DFT results

| crystal | symmetry | case | method | result | measured |
|---|---|---|---|---|---|
| MgNb₂O₆ (magnesium niobate) | R3 | - | HSE06 hybrid DFT | computed least direct gap 4.96 eV | MgNb2O6 (Pbcn): optical gap = 4.2 eV (single crystal, 15 K, optical absorption edge) |
| Ba3Fe3Si2TaO14 | P321 | spins parallel | DFT (PBEsol) | volume 14 Å³ per atom | - |
| C₂₆H₂₀N₂O₈ | P-1 | - | r2SCAN+rVV10 | shear modulus 4.8 GPa; Young's modulus 13.2 GPa; Poisson ratio 0.36; density 1.56 g/cm³; hydrostatic bulk modulus 12.9 GPa; universal anisotropy index 13 | - |
| Ga₃PdLa₃Ge₂ | P-62m | - | r2SCAN meta-GGA | unscreened plasma energy of free electrons 2.95 eV; least unscreened plasma energy over polarisations 2.81 eV; lowest plasmon 13.72 eV; sunlight absorbed by an opaque piece 44 %; daylight through a 10 nm film 18 %; width of hyperbolic range 0.00 eV | - |
| PuPdHg₂O₆ | C2/m | - | HSE06 hybrid DFT | computed band gap 2.0 eV | - |
| AlB2P2Sb | P3m1 | - | r2SCAN meta-GGA | energy of formation -0.1 eV per atom | - |
| Nb₃Ba₇O₁₅ | P1 | - | r2SCAN meta-GGA | electron density of states mass 5.5 m_e; effective density of conduction states at 300 K 3.2e+20 per cm³; distance to the next conduction band of its spin 0.02 eV; distance to the conduction bottom of the other spin 3.07 eV; hole mass 14 m_e; hole density of states mass 8.4 m_e | - |
| As₄Se₃ (tetraarsenic triselenide) | Pnma | - | HSE06+D3 | energy of formation 0.0 eV per atom | - |